First-principles data

According to r²SCAN, RaNi2As2 [I4/mmm] has a cell volume per atom of 21.1 A^3/atom. According to r²SCAN, Ba(IO3)2 [R3] (remark: without LO-TO splitting) has a highest Γ-point phonon frequency of 803 cm⁻¹. According to GGA-PBE, HoRuGe [Pnma, No. 62] has a volumetric mass density of 10.03 g/cm^3, a formation energy ΔE_cp relative to the most competing phases of -25 meV per atom and a density of states at the Fermi level of 0.80 per eV per atom. At the r2SCAN+rVV10 level, Mg4CrAsSe3 [P4/nmm, No. 129] shows a volumetric mass density of 4.39 g/cm^3, a formation energy ΔE_cp relative to the most competing phases of 35 meV per atom and a cohesive energy E_c of 3.59 eV/atom. At the rev-vdW-DF2 level, a two-dimensional crystal of black arsenic (2-layer-thick film) shows a cleaving energy of 0.53 J m-2. At the GGA-PBEsol level, griceite (lithium fluoride) (ε_[001] = +1.5%, uniaxial) shows a lowest zone-center optical phonon frequency (negative if imaginary) of 258.4 cm⁻¹. At the a learned potential, harmonic, on a structure that the potential relaxed and DFT didn't level, lithium sodium sulfate [P-3, No. 147] shows a wavenumber of the lowest-lying q = 0 optical phonon computed with an ML potential (negative for an unstable mode) of 29 cm⁻¹, a highest Γ-point phonon frequency without LO-TO splitting (machine-learning potential) of 1222 cm⁻¹, a lowest vibrational wavenumber among modes that double the unit cell (machine-learned force field, negative when imaginary) of 31 cm⁻¹, a most negative phonon frequency (MLIP, 0 if no imaginary modes) of 0 cm⁻¹, a MLIP maximum phonon frequency of 1289 cm⁻¹ and a mean phonon frequency ⟨ω⟩ (MLIP) of 475 cm⁻¹. According to GGA-PBE, CsRbMnH6 [F-43m, No. 216] (remark: doubtful) has a hole effective mass (harmonic mean over directions) of 1.858 m_0. According to r²SCAN, LuRu2In [Fm-3m, No. 225] has a volumetric mass density of 11.82 g/cm^3, a formation energy ΔE_cp relative to the most competing phases of 130 meV per atom, a cohesive energy E_c of 5.07 eV/atom and a density of states at the Fermi level of 1.22 per eV per atom. According to vdW-DF, Fe2CoNiB4 [Pm, No. 6] (biaxially strained by -2% in the (001) plane) has a net spin moment of 0.20 μB/atom. At the PET-OMAD-S (machine-learned potential) level, delafossite copper gallium oxide [R-3m, No. 166] shows a modulus of rigidity (Hill average) of 55.56 GPa, an E_Hill of 149.6 GPa, an elastic stiffness constant C11 of 234.8 GPa, an elastic stiffness constant C12 of 87.75 GPa, an elastic stiffness constant C13 of 102.2 GPa and an elastic stiffness constant C33 of 487.4 GPa. According to GLLB-SC, rock salt strontium oxide [Fm-3m, No. 225] (remark: doubtful) has a hole effective mass (harmonic mean over directions) of 1.148 m_0. According to GGA-PBEsol, Ca5SnSb2 [I4/mcm, No. 140] has a net spin moment of 0.00 μB/atom. At the r²SCAN level, TbAuIn [P-62m, No. 189] shows a volumetric mass density of 11.39 g/cm^3, a formation energy ΔE_cp relative to the most competing phases of -59 meV per atom and a density of states at the Fermi level of 0.38 per eV per atom. Measurements on PtGe (Pnma) find a volume of 16.08 Å³/atom (diffraction). According to PBEsol+SOC, PtGe [P63/mmc] has a cell volume per atom of 16.9 A^3/atom. At the revPBE+D3(BJ) level, Al2PAs [P3m1, No. 156] shows a cell volume per atom of 21.0 A^3/atom. According to HSE06, ScAlCO [P3m1, No. 156] has a calculated minimum direct energy gap of 3.59 eV. At the HSE06 level, GeSiC2 [P-6m2, No. 187] (ε_[1-100] = -1%, uniaxial) shows a calculated smallest direct gap of 2.341 eV. At the GGA-PBEsol level, lithium calcium germanate [I-42m, No. 121] (biaxially strained by +4.5% in the (001) plane) shows a modulus of rigidity (Hill average) of 46.97 GPa, an E_Hill of 116.1 GPa, an elastic stiffness constant C11 of 163.4 GPa, an elastic stiffness constant C12 of 2.52 GPa and an elastic stiffness constant C13 of 51.10 GPa. According to r2SCAN+rVV10, Cs2NiI6 [I4/mmm] has a net spin moment of 0.00 μB/atom. At the r²SCAN level, Rb4Ta3SbO12 [R-3m, No. 166] shows an optical permittivity ε_opt of 3.95, a wavenumber of the lowest optical phonon at the Γ point of 10 cm⁻¹, a highest optical phonon frequency for q → 0 including the nonanalytic term of 853 cm⁻¹ and a mean polar phonon frequency of 62 cm⁻¹. At the GGA-PBE level, La2InCrO6 [P2_1/c, No. 14] shows a site magnetic moment (max.) of 2.36 μB, a J_s of 0.26 T and a FM stabilisation energy against the most favourable competing order of 1 meV per magnetic atom. At the GGA-PBEsol level, NbW [Cmmm, No. 65] (ε_[010] = -0.75%, uniaxial) shows a lowest zone-center optical phonon frequency (negative if imaginary) of 165.9 cm⁻¹. According to a study of an altermagnet's splitting in HSE06 (with r2SCAN+U's k-mesh correction), orthorhombic thulium orthochromite (remark: from a coarse k-mesh) has a HSE06 mean altermagnetic band splitting of 0.023 eV.